First-principles data

| Formula | Space group | Case | Theory | Result | experiment |
|---|---|---|---|---|---|
| Rh6Zn5In | Immm | - | DFT-r2SCAN | energy above the hull (EAH) 4 meV per atom; E_coh 3.99 eV atom⁻¹; density of states at the Fermi energy 0.42 per eV per atom; Sommerfeld constant without mass enhancement 11.9 mJ/(mol K²); theoretical density 10.59 g/cm3 | - |
| Sc2O2Se | P-3m1 | - | PET-OMAD-S (machine-learned potential) | wavenumber of the lowest-lying optical phonon at the Brillouin zone centre (negative if imaginary) 149.7 1/cm; orientation-averaged linear thermal expansion coefficient α_L(300 K) 9.499 ppm/°C; linear thermal expansion coefficient perpendicular to the c axis at 300 K 9.238 ppm/°C; CTE ∥ c at 300 K 10.02 ppm/°C; average Grüneisen parameter at 300 K 1.560; C_p(300 K) 104.75 J/(mol K) | - |
| WC-type vanadium nitride (VN) | - | - | PET-OMAD-S (machine-learned potential) | orientation-averaged linear thermal expansion coefficient α_L(300 K) 5.531 ppm/°C; average Grüneisen parameter at 300 K 1.526; C_p(300 K) 33.68 J/(mol K); entropy at 298.15 K 21.74 J/(mol K) | VN (Fm-3m): heat capacity 38 J/(mol K) (298.16 K, low-temperature calorimetry), standard entropy 37.3 J/(mol K) (298 K); VN (fcc, Fm-3m): linear thermal expansion coefficient 8.1 10⁻⁶/K |
| VPt7 | Fm-3m | at 2 GPa | PBEsol+DMFT | electronic specific heat coefficient C_el/T 47.032 mJ/(mol K²) | - |
| 1T-cobalt ditelluride (CoTe2) | - | - | r2SCAN+rVV10 | phonon entropy S_ph(50 K) 15.0 J/(mol K); phonon entropy S_ph(100 K) 42.9 J/(mol K); phonon entropy S_ph(200 K) 85.2 J/(mol K); phonon entropy S_ph(298 K) 113.1 J/(mol K); phonon entropy S_ph(600 K) 164.1 J/(mol K); phonon entropy S_ph(1000 K) 202.2 J/(mol K) | CoTe2 (Pnnm): standard entropy 114.5 J/(mol K) (298.15 K, adiabatic-shield calorimetry from 5 K) |
| NiCuZn5 | P4/mmm | - | DFT-r2SCAN | energy above the hull (EAH) 111 meV per atom; E_coh 2.33 eV atom⁻¹; density of states at the Fermi energy 0.34 per eV per atom; Sommerfeld constant without mass enhancement 5.67 mJ/(mol K²); theoretical density 7.73 g/cm3 | - |
| Ni8Ir | I4/mmm | - | DFT-r2SCAN | C_V,m at 50 K 36.0 J/(mol K); C_V,m at 100 K 119.7 J/(mol K); C_V,m at 200 K 188.1 J/(mol K); C_V,m at 298 K 207.0 J/(mol K); C_V,m at 600 K 219.6 J/(mol K); C_V,m at 1000 K 223.2 J/(mol K) | - |
| Zr3Se | P42/n | - | r2SCAN, quasi-harmonic to first order, at constant pressure, with the electrons' part, if any | r2SCAN isobaric heat capacity at 300 K 98.4 J/(mol K) | - |
| EuPt4B | P6/mmm | - | DFT-r2SCAN | energy above the hull (EAH) 0.0 meV per atom; E_coh 5.95 eV atom⁻¹; density of states at the Fermi energy 0.98 per eV per atom; Sommerfeld constant without mass enhancement 13.86 mJ/(mol K²); theoretical density 15.83 g/cm3; ΔE_f with SOC -0.740 eV atom⁻¹ | - |
| Pd3Zn5 | Fmmm | - | DFT-r2SCAN | energy above the hull (EAH) 36 meV per atom; E_coh 2.91 eV atom⁻¹; density of states at the Fermi energy 0.33 per eV per atom; Sommerfeld constant without mass enhancement 6.32 mJ/(mol K²); theoretical density 9.60 g/cm3 | - |
| YCo2GaC | Cmcm | - | DFT-r2SCAN | energy above the hull (EAH) 39 meV per atom; E_coh 5.15 eV atom⁻¹; density of states at the Fermi energy 0.53 per eV per atom; Sommerfeld constant without mass enhancement 6.30 mJ/(mol K²); theoretical density 7.01 g/cm3 | - |
| V6FeCo | I4/mmm | - | DFT-r2SCAN | energy above the hull (EAH) 33 meV per atom; E_coh 4.77 eV atom⁻¹; density of states at the Fermi energy 0.61 per eV per atom; Sommerfeld constant without mass enhancement 11.44 mJ/(mol K²); theoretical density 6.93 g/cm3 | - |
| CaCo2Sn2 | I4/mmm | (100) surface, 8.3 Å thick film | PBEsol+DMFT | electronic specific heat coefficient C_el/T 61.30 mJ/(mol K²) | - |
| Bi2NiInO6 | Pc | - | r2SCAN+U | phonon entropy S_ph(50 K) 23 J/(mol K); phonon entropy S_ph(100 K) 72 J/(mol K); phonon entropy S_ph(200 K) 169 J/(mol K); phonon entropy S_ph(298 K) 247 J/(mol K); phonon entropy S_ph(600 K) 406 J/(mol K); phonon entropy S_ph(1000 K) 530 J/(mol K) | - |
| BaFe3(PO4)3 | Imma | - | r2SCAN+U | C_V,m at 50 K 46 J/(mol K); C_V,m at 100 K 133 J/(mol K); C_V,m at 200 K 253 J/(mol K); C_V,m at 298 K 321 J/(mol K); C_V,m at 600 K 416 J/(mol K); C_V,m at 1000 K 450 J/(mol K) | - |
| strontium copper oxychloride (Sr2CuO2Cl2) | I4/mmm | - | DFT-r2SCAN | C_V,m at 50 K 37.1 J/(mol K); C_V,m at 100 K 93.8 J/(mol K); C_V,m at 200 K 140.7 J/(mol K); C_V,m at 298 K 156.8 J/(mol K); C_V,m at 600 K 170.1 J/(mol K); C_V,m at 1000 K 172.9 J/(mol K) | - |
| PdCu4Zn | C2/m | - | DFT-r2SCAN | energy above the hull (EAH) 58 meV per atom; E_coh 3.67 eV atom⁻¹; density of states at the Fermi energy 0.25 per eV per atom; Sommerfeld constant without mass enhancement 3.54 mJ/(mol K²); theoretical density 9.54 g/cm3 | - |
| Ca4IrO6 | R-3c | - | DFT-r2SCAN | specific heat capacity at 300 K 0.521 J g⁻¹ K⁻¹; electronic heat capacity 2 J/(mol K) | - |
| Mg5RhCu | Cmcm | - | DFT-r2SCAN | energy above the hull (EAH) 128 meV per atom; E_coh 2.68 eV atom⁻¹; density of states at the Fermi energy 0.34 per eV per atom; Sommerfeld constant without mass enhancement 5.60 mJ/(mol K²); theoretical density 3.67 g/cm3 | - |
| magnesium diselenite (MgSe2O5) | Pbcn | - | DFT-r2SCAN | phonon entropy S_ph(50 K) 12.0 J/(mol K); phonon entropy S_ph(100 K) 42.4 J/(mol K); phonon entropy S_ph(200 K) 107.2 J/(mol K); phonon entropy S_ph(298 K) 161.6 J/(mol K); phonon entropy S_ph(600 K) 280.0 J/(mol K); phonon entropy S_ph(1000 K) 376.0 J/(mol K) | - |
| Cu5Au6Sb | P2/m | - | DFT-r2SCAN | energy above the hull (EAH) 72 meV per atom; E_coh 3.53 eV atom⁻¹; density of states at the Fermi energy 0.28 per eV per atom; Sommerfeld constant without mass enhancement 7.8 mJ/(mol K²); theoretical density 14.29 g/cm3; ΔE_f with SOC 0.012 eV atom⁻¹ | - |
| Zn3Ga2Al2 | P-1 | - | DFT-r2SCAN | energy above the hull (EAH) 94 meV per atom; E_coh 2.37 eV atom⁻¹; density of states at the Fermi energy 0.32 per eV per atom; Sommerfeld constant without mass enhancement 5.25 mJ/(mol K²); theoretical density 5.47 g/cm3 | - |
| SrNi4Ga6 | P-6m2 | - | DFT-r2SCAN | energy above the hull (EAH) 81 meV per atom; E_coh 3.79 eV atom⁻¹; density of states at the Fermi energy 0.34 per eV per atom; Sommerfeld constant without mass enhancement 8.7 mJ/(mol K²); theoretical density 7.41 g/cm3 | - |
| W2VC2Si | Amm2 | - | PBEsol+DMFT | electronic specific heat coefficient C_el/T 7.362 mJ/(mol K²) | - |